First-principles data

monoclinic Cs2CrCl4F2 [C2/m] | r2SCAN+U+rVV10 | magnitude of e²qQ/h at the Cr site 31.8 MHz | highest-frequency Cr NQR line 16.7 MHz | Vzz(Cl) 14.7 ×10²¹ V/m² | EFG asymmetry (Cl) 0.10 | magnitude of e²qQ/h at the Cl site 29.1 MHz | highest-frequency Cl NQR line 14.6 MHz
triclinic SrHf7O15 [P-1] | DFT-r2SCAN | elastic stiffness constant C44 67.3 GPa | elastic stiffness constant C55 62.0 GPa | elastic stiffness constant C66 122 GPa | elastic stiffness constant C14 5.5 GPa | elastic stiffness constant C15 -26.8 GPa | elastic stiffness constant C16 0.7 GPa
tetragonal Ba5Er8Zn4O21 [I4/m] | DFT-r2SCAN | Vzz(Zn) 3.93 ×10²¹ V/m² | EFG asymmetry (Zn) 0.30 | magnitude of e²qQ/h at the Zn site 11.6 MHz | highest-frequency Zn NQR line 3.42 MHz
delafossite cuprous ferrite [R-3m] | DFT-r2SCAN (remark: without LO-TO splitting) | highest phonon wavenumber at q = 0 (without LO–TO splitting) 683 cm^-1; vs experiment: highest zone-centre phonon = 692.3 cm⁻¹ (rhombohedral delafossite, single crystal, Raman spectroscopy)
monoclinic Ge2STe [Cm], +1% biaxial strain in the (001) plane | PET-MAD-S 1.6 (machine-learned potential) (remark: doubtful: it relaxed to a cell whose proportions differ from the given one's by over 8%) | E(ε) − E(0) 0.739 meV/atom | mean in-plane normal stress in the tension-positive convention 0.453 GPa
trigonal Pt3Al2 [P-3m1] | DFT-r2SCAN | bandwidth of hyperbolic dispersion 0.00 eV | mean interband ε″ (800–2500 nm) 30
monoclinic Ag2HfTe3 [C2/m], (100) surface plane, Ag-terminated, with Te beneath, from the bulk band edges | r2SCAN+rVV10 | surface electron affinity χ 4.0 eV
rhombohedral Cd4ZnSe5 [R3m], In substituting for Cd, site 3a at 0 0 0.4 | DFT-HSE06 | donor level (+/0) above Ev 1.55 eV | donor level (+/0) below Ec 0.02 eV
orthorhombic CaAg4Zn [Pmma] | DFT-r2SCAN | Ca 3d partial density of states at the Fermi level per eV per Ca atom 0.50 | Ag 4d partial density of states at the Fermi level per eV per Ag atom 0.044 | Zn 3d partial density of states at the Fermi level per eV per Zn atom 0.004
hexagonal LaPd5 [P6/mmm] | DFT-r2SCAN | mean net atomic charge of La from Bader analysis 1.71 e | mean net atomic charge of Pd from Bader analysis -0.34 e
orthorhombic Pt2Al [Cmc2_1], on the lattice of Ni2Al | DFT-PBEsol | lowest zone-center optical phonon frequency (negative if imaginary) 94.54 cm^-1
interface between largely disordered Hf3Cr and a-Al2O3, with 4.5 O/nm² at the interface | DFT-r2SCAN (remark: a learned potential made the glass) | Φm,vac (separated metal slab) 3.656 eV
tetragonal CsRbOsO4 [I-4], I-4 order with 78% unlike pairs | TM | atomic volume 26 A^3/atom
NiPbF6 [R-3], Bi substituting for Pb, 1 in 4 | PBEsol+DMFT | max. long-lived d moment (PM state) 1.904 μB | instantaneous d-shell moment (maximum over sites) 1.930 μB
orthorhombic Cs2ZnI4 (cesium tetraiodozincate) [Pnma] | r2SCAN+rVV10 | calculated spin-orbit-corrected direct band-gap energy 3.60 eV
orthorhombic Bi12MnO20 [I222], (110) surface plane, slab: large | the study of adsorption in HSE06 (starting from r2SCAN's structures) | ΔE_ads(OH) at the HSE06 level 0.21 eV